Computed values

With r²SCAN, we obtain for Ni2AuIn [P4/mmm] a cell volume per atom of 14.4 Å³/atom.

Calculations on Si2C3 [C2/m] with GFN1-xTB (tight binding) yield an effective mass of electrons of 0.77 m_e.

Calculations on the (101) surface of Ba2CuWO6 [I4/mmm] (ending in half a plane of Cu over BaO2, from the bulk band edges) with HSE yield a VBM depth below vacuum of 5.61 eV.

With r²SCAN, we obtain for CsNiH3 [P63/mmc] an effective mass of electrons of 1.10 m_e.

Calculations on CuCdAlTe3 [Cm] with r²SCAN+rVV10 yield a bulk elastic modulus of 52 GPa.

Calculations on InAl2Ga2Sb3As2 [Cm] with SevenNet-l3i5 (machine-learned potential) yield a bulk elastic modulus of 48 GPa.

With r²SCAN, we obtain for Ta2Nb3Mo2 [C2/m] a Ta 5d PDOS at E_F (states/eV/Ta atom) of 0.85, a Nb 4d PDOS at E_F (states/eV/Nb atom) of 0.86 and a Mo 4d PDOS at E_F (states/eV/Mo atom) of 0.55.

With r²SCAN, we obtain for Ca4Zn2Cd2As3P [Pm] an E_f of -0.86 eV/atom.

Calculations on SrPt2GaSi [P4/nmm] with r²SCAN yield a 400–700 nm absorption cross section per volume of a sphere in water in the small-particle limit of 30 μm²/μm³ and a 700–1350 nm absorption cross section per volume of a sphere in water in the small-particle limit of 5.3 μm²/μm³.

With r²SCAN+rVV10, we obtain for rhombohedral antimony telluride (at T = 300 K) a 50% quantile of the κ_L-weighted phonon frequency distribution of 32 cm^-1 and a 90% quantile of the κ_L-weighted phonon frequency distribution of 106 cm^-1.

Calculations on amorphous La2O3–TiO2 (34.2 mol% La2O3, 65.8 mol% TiO2) with r²SCAN+rVV10 (remark: a learned potential made the glass) yield a density ρ of 5.262 g cm⁻³, a Young's modulus of elasticity of 93.514 GPa, a mean number of nearest neighbours around a cation of 6.302, a mean bond distance of 2.260 Å and a formation energy E_f of -3.605 eV/atom.

Calculations on fcc aluminum with SCAN yield an a-axis lattice constant of 4.004 Å. As measured, Al (Fm-3m) has a = 4.049 Å (fcc).

Calculations on a neutral vacant Se site (Va_Se) (site 1 of 5) in MgZn5SSe5 [Cm] (calculated in a cell of 36 atoms) with HISS yield a calculated largest gap near E_F of 2.895 eV and a calculated E_gap (HOMO-LUMO) of 2.895 eV.

With LDA (VWN), we obtain for Sc3CoPt2 [P4/mmm] (at 12 GPa) a calculated band gap E_g of 0.00 eV.

With r²SCAN+rVV10, we obtain for Sr2Fe3O3Se2 [Pbam] an electronic density of states near the Fermi level (within about 0.4 eV) of 0.272 states/eV per atom, a spin polarization around the Fermi energy of -86.02 % and a max. atomic spin moment m_s of 3.487 μB. In the lab, it shows an ordered moment of 3.31 μB (for Fe, 20 K, neutron powder diffraction).

Calculations on a film of orthorhombic ruthenium diphosphide (010) on cubic silicon (100), fit 3 with r²SCAN+rVV10 with HSE06 band edges yield an E_v(RuP2) - E_v(Si) of -0.834 eV and an E_c(RuP2) - E_c(Si) of -0.904 eV.